{"formula": "GaCrV₃Se₈", "sg": "R3m, #160", "xc": "HSE06", "computed energy band gap [eV]": 0.58}
{"formula": "YFeCoB₂", "sg": "I4̄m2, #119", "xc": "r2SCAN", "Y-site Vzz [×10²¹ V/m²]": -11.5, "η of the EFG at Y": 0.00, "Fe-site Vzz [×10²¹ V/m²]": 5.12, "η of the EFG at Fe": 0.00, "Co-site Vzz [×10²¹ V/m²]": 3.92, "η of the EFG at Co": 0.00}
{"formula": "HfZr2GeO8", "sg": "I4/mmm", "xc": "LDA", "computed energy band gap [eV]": 0.00}
{"formula": "La₃PdGa₅O₁₄", "sg": "P321, #150", "xc": "GW (G0W0@r2SCAN)", "computed energy band gap [eV]": 4.04}
{"formula": "Na₃BP₂", "sg": "P2₁/c, #14", "case": "Si atom occupying a B lattice site (Si(B))", "xc": "r2SCAN with HSE06 band edges", "trap level Et − Ev (+/0) [eV]": 0.93, "trap depth Ec − Et (+/0) [eV]": 1.68, "trap level Et − Ev (0/−) [eV]": 1.53, "trap depth Ec − Et (0/−) [eV]": 1.08}
{"formula": "SrCa₂BiN", "sg": "P4/mmm, #123", "xc": "r2SCAN+rVV10", "E_hull [meV/atom]": 20, "E_coh [eV per atom]": 3.93, "ρ_calc [g/cm³]": 5.23, "E_form (SOC) [eV per atom]": -1.170}
{"formula": "NaHClBr", "sg": "Cm, #8", "case": "(100) plane strained biaxially by +1.5%", "xc": "r2SCAN", "remark": "doubtful: two programs disagree under PBEsol; without LO-TO splitting", "highest optical phonon frequency at Γ [1/cm]": 1357}
{"formula": "YSI", "sg": "Pmmn, #59", "xc": "rVV10", "mh* (harmonic average over directions) [m0]": 0.896}
{"formula": "ordered SrGa₁.₅Al₂.₅", "sg": "Ibam, #72", "xc": "r2SCAN", "PDOS(EF) of strontium 4d orbitals per eV per atom of Sr": 0.17, "PDOS(EF) of gallium 4s orbitals per eV per atom of Ga": 0.042, "PDOS(EF) of gallium 4p orbitals per eV per atom of Ga": 0.16, "PDOS(EF) of aluminum 3p orbitals per eV per atom of Al": 0.15}
{"formula": "AgCuInGaTe₄", "sg": "I4̄, #82", "case": "(110) face, Te-terminated, with AgGa beneath, from the bulk band edges", "xc": "r2SCAN+rVV10", "E_vac − E_CBM [eV]": 4.37}
{"formula": "Mn₃WO₆", "sg": "R3̄, #148", "case": "neutral W vacancy defect (Vac(W))", "xc": "r2SCAN", "ΔM_tot per vacancy [μ_B]": 2}
{"formula": "Mo5TeO16", "sg": "Pma2", "xc": "r2SCAN", "bulk modulus B [GPa]": 74}
{"formula": "PbCm2Br2", "sg": "P-3m1", "xc": "r2SCAN+rVV10", "V/N [Å³ per atom]": 33.0}
{"formula": "Y(CN₂)F", "sg": "P2₁/m, #11", "case": "native Y interstitial (Yᵢ), in equilibrium with the host's decomposition products", "xc": "r2SCAN with HSE06 band edges", "defect formation energy E^f for a mid-gap Fermi level [eV]": 3.82}
{"formula": "Sr₂AuCu", "sg": "Fm3̄m, #225", "xc": "SevenNet-l3i5 (machine-learned potential)", "lowest zone-centre optic mode frequency (negative when imaginary) [1/cm]": 30.32}
{"formula": "PdSiS3", "sg": "C2/m", "case": "at 600 K", "xc": "r2SCAN+rVV10", "a-axis phonon thermal conductivity κph [W/mK]": 0.69, "lattice thermal conductivity κl in the b direction [W/mK]": 23, "lattice thermal conductivity along [001] [W/mK]": 0.96}
{"formula": "Pnma Ca2Sn(001) on R-3m RbSmSe2(11-20)", "xc": "r2SCAN+rVV10", "work of interfacial separation [J/m2]": 0.743, "shortest nearest-neighbor distance across the interface [Å]": 2.85, "interface dipole Δ [eV]": 0.455}
{"formula": "akimotoite (MgSiO3)", "sg": "R-3", "case": "C substituting for O, 1 in 42", "xc": "TASK", "total spin magnetic moment of the cell [μ_B]": 1.997, "largest atomic spin magnetic moment [μ_B]": 0.836}
{"formula": "CoNiPt₂", "sg": "Pmmm, #47", "case": "4/4 superlattice", "xc": "PET-OMat-S (machine-learned potential)", "V/N [Å³ per atom]": 13.4}
{"formula": "Sc4MnCo6Si", "sg": "P-3m1", "xc": "r2SCAN+rVV10", "magnetic moment [μ_B/atom]": 0.21}
{"formula": "alpha-disodium molybdate", "xc": "r2SCAN", "mean force-constant self-term for Na [N/m]": 58, "mean force-constant self-term for Mo [N/m]": 965, "mean force-constant self-term for O [N/m]": 252}
{"formula": "delafossite CuInO2", "sg": "R-3m", "xc": "r2SCAN", "unit-cell edge length a [Å]": 3.307, "unit-cell parameter c [Å]": 17.32, "ρ_calc [g/cm³]": 6.388, "nearest-neighbor distance averaged over all atoms [Å]": 1.917, "mean O NN distance [Å]": 1.829, "experimental value": "a = 3.29, c = 17.39 Å (3-layer polytype, powder)"}
{"formula": "ordered W₀.₂₅Mo₀.₇₅B", "sg": "Imm2, #44", "xc": "r2SCAN", "reflectance at a wavelength of 450 nm [%]": 55, "reflectance at a wavelength of 550 nm [%]": 65, "reflectance at a wavelength of 633 nm [%]": 64, "reflectance at a wavelength of 650 nm [%]": 64}
{"formula": "NiAs-type magnesium selenide", "sg": "P6₃/mmc, #194", "case": "(0001) plane strained biaxially by +0.75%", "xc": "PET-OMAD-S+D3(BJ) (machine-learned potential)", "mean phonon thermal conductivity κph at a temperature of 300 K [W/mK]": 5.925, "lattice thermal conductivity perpendicular to the c axis at 300 K [W/mK]": 5.228, "lattice thermal conductivity in the c direction at 300 K [W/mK]": 7.321, "directionally averaged lattice thermal conductivity at 300 K without isotope scattering [W/mK]": 6.121}
{"formula": "SbTe₄", "sg": "R3̄m, #166", "xc": "rev-vdW-DF2", "heat of formation [eV per atom]": -0.01}
{"formula": "Hf₄ZnC₂P", "sg": "P6̄m2, #187", "xc": "r2SCAN", "unscreened plasma frequency [eV]": 3.93, "Fermi velocity vF (rms) [×10⁵ m/s]": 4.62, "product of electrical resistivity ρ and carrier mean free path λ [×10⁻¹⁶ Ω m²]": 15.5, "plasma frequency along the direction where it is lowest [eV]": 1.42, "maximum plasma frequency [eV]": 4.70, "product of resistivity and electron mean free path along the most favourable axis [×10⁻¹⁶ Ω m²]": 10.9}
{"formula": "ScPtIn", "sg": "P6̄2m, #189", "case": "(202̄1) face", "xc": "r2SCAN", "surface energy [J/m2]": 1.32}
{"formula": "HgMg3S2Te2", "sg": "P3m1", "xc": "r2SCAN", "mh* (harmonic average over directions) [m0]": 0.296}
{"formula": "Ti₂Fe₃Si", "sg": "P6₃/mmc, #194", "xc": "r2SCAN", "magnetic moment [μ_B/atom]": 0.67}
{"formula": "Ta7Mo", "sg": "Cmmm", "case": "-1.6% biaxial strain in the (010) plane", "xc": "vdW-DF2", "density of states N(E) averaged over approximately EF ± 0.2 eV [states/eV per atom]": 1.179}
{"formula": "KAg₂SbS₄", "sg": "I4̄2m, #121", "case": "holes", "xc": "HSE06+SOC", "maximum PF/τ at 300 K [×10¹⁰ W/(m K² s)]": 7.2, "maximum PF/τ at 600 K [×10¹⁰ W/(m K² s)]": 18, "maximum PF/τ at 900 K [×10¹⁰ W/(m K² s)]": 29}
{"formula": "Cu₂FeSiSe₄", "sg": "I4̄2m, #121", "case": "T = 600 K", "xc": "r2SCAN", "median mean free path of heat carriers [nm]": 62, "median group velocity of heat-carrying phonons [km/s]": 2.3, "thermal-conductivity-weighted median phonon lifetime [ps]": 23}